Calculated properties

Task: estimate the vdW-DF2 result for CuIn2AsS2 (I-4m2).
Answer: enthalpy of formation -0.46 eV per atom

Q: What does r2SCAN+U give for AlVMoO7 (Pnma)?
A: The enthalpy of formation is -2.43 eV per atom.

Task: estimate the WC result for Mo2Ru (Fd-3m) (remark: doubtful: it includes the strain energy of another functional's geometry).
Answer: enthalpy of formation 0.36 eV per atom

Q: What does r2SCAN meta-GGA give for Hf2TaNbC4 (P2/m)?
A: The enthalpy of formation is -0.91 eV per atom.

Q: What does r2SCAN meta-GGA give for Hf2ZrSe (Cmcm)?
A: The enthalpy of formation is -0.70 eV per atom.

Task: estimate the DFT-LDA result for K4Zn4As2BiSb (I4mm) (remark: doubtful: it includes the strain energy of another functional's geometry).
Answer: enthalpy of formation -0.37 eV per atom

Q: What does r2SCAN meta-GGA give for Pr3CdN (I4/mcm) (spin polarization neglected)?
A: The enthalpy of formation is -0.81 eV per atom.

Task: estimate the r2SCAN meta-GGA result for NaLi2TiF8 (P2/m).
Answer: enthalpy of formation -3.11 eV per atom

Q: What does r2SCAN meta-GGA give for Sc2MoC2 (C2/c)?
A: The enthalpy of formation is -0.57 eV per atom.

Task: estimate the r2SCAN meta-GGA result for Ba3AgBiO6 (R-3c).
Answer: enthalpy of formation -2.05 eV per atom

Task: estimate the GGA-PBEsol result for ZrTi2B2 (I4/mmm).
Answer: enthalpy of formation -0.54 eV per atom

Task: estimate the SevenNet-0 (machine-learned potential) result for HgPbSTe (R3m).
Answer: enthalpy of formation -0.22 eV per atom

Task: estimate the PET-OMAD-S (machine-learned potential) result for RbCs2Bi (Fm-3m).
Answer: enthalpy of formation -0.32 eV per atom

Task: estimate the r2SCAN+rVV10 result for Co2VTe3 (P21/m).
Answer: enthalpy of formation -0.19 eV per atom

Task: estimate the r2SCAN meta-GGA result for FePt3 (Pmmn).
Answer: enthalpy of formation -0.23 eV per atom
Experimentally, FePt3 (Pm-3m) has a formation enthalpy of -82.78 kJ/mol (high-temperature direct synthesis calorimetry).

Q: What does r2SCAN+rVV10 give for CsNa2VSe4 (I-42m)?
A: The enthalpy of formation is -1.13 eV per atom.